Ni2Mo3O8 in P63mc | hybrid DFT (HSE06) | computed energy gap 2.85 eV [experiment: band gap = 1.7 eV (polar hexagonal A2Mo3O8 (kamiokite type), single crystal, optical transmittance)]